compound; symmetry; case; measured; theory; result
NaAgIn2Te4; I-42m; (100) surface, 9.6 Å film; -; DFT-HSE06; computed E_g^dir 1.355 eV
NaLiBe2As2; P-3m1; -; -; HSE12; computed E_g^dir 2.772 eV
trigonal ordered Cd₀.₅Zn₀.₅S₀.₇₅Se₀.₂₅; P3m1, #156; -; -; HSE12; computed E_g^dir 2.169 eV
scheelite-type BaWO₄; I4₁/a, #88; (001) plane strained biaxially by -2%; -; DFT-HSE06; computed E_g^dir 6.458 eV
LiTiNO; P-6m2; on the lattice of LiHfNO; -; SCAN; computed E_g^dir 0.742 eV
monoclinic CuZnInSe₃; Cm, #8; -; -; DFT-HSE06; computed E_g^dir 0.962 eV
RbAuSeTe2; C2/c; -; -; DFT-PBEsol; computed E_g^dir 0.695 eV
monoclinic KHgS(001) slab; C2/m, #12; 7.1 Å thick; -; PBE0@PBE; computed E_g^dir 2.707 eV
trigonal SiP; P3̄m1, #164; (0001) plane strained biaxially by +2%; unstrained SiP (Cmc21): band gap 1.71 eV; revM06; computed E_g^dir 3.482 eV
cubic CsO₄Br; F4̄3m, #216; lattice parameters set to CsO₄Cl values; -; RS-DDH; computed E_g^dir 7.994 eV
Hg3CdS4; P-43m; -; -; DFT-HSE06; "computed E_g^dir 0.803 eV; median of the optical transition energies 4.587 eV"
rhombohedral MgY₂HfO₆; R3̄, #148; lattice parameters set to MgLa₂HfO₆ values; -; HSEsol; computed E_g^dir 5.726 eV